{"compound": "BaPtBi", "space_group": "P-6m2", "method": "r2SCAN+rVV10", "density [g/cm³]": 9.75, "energy above competing phases [meV/atom]": 9, "cohesive energy [eV/atom]": 4.50, "states at Fermi level [per eV per atom]": 0.65}
{"compound": "SbAsO4", "space_group": "P21/m", "method": "r2SCAN+D4", "magnetic moment [μB/atom]": 0.00}
{"compound": "fluorite-type nickel disilicide", "system": "under 6 GPa pressure", "measured": "NiSi2 (Fm-3m) at ambient pressure: volume 13.17 Å³/atom (diffraction)", "method": "DFT (PBEsol)", "volume [Å³/atom]": 12.6}
{"compound": "Ca6PbSBr6Cl6", "space_group": "R-3", "method": "DFT (r2SCAN)", "density [g/cm³]": 3.15, "energy above competing phases [meV/atom]": 35, "cohesive energy [eV/atom]": 4.01}
{"compound": "Cs2NaHoCl6", "space_group": "Fm-3m", "method": "hybrid DFT (HSE06)", "remark": "4f levels left out", "calculated least direct gap [eV]": 6.64}
{"compound": "Mo2AsSb", "space_group": "No. 187", "method": "PET-OMAD-S (machine-learned potential)", "volume [Å³/atom]": 17.3}
{"compound": "GeSSe", "space_group": "No. 156", "system": "2D slab, 1L", "method": "r2SCAN+D3(BJ)", "cleavage energy [J/m2]": 0.31}
{"compound": "Li2FeAlO4", "space_group": "No. 20", "method": "r2SCAN+U", "volume [Å³/atom]": 11.0}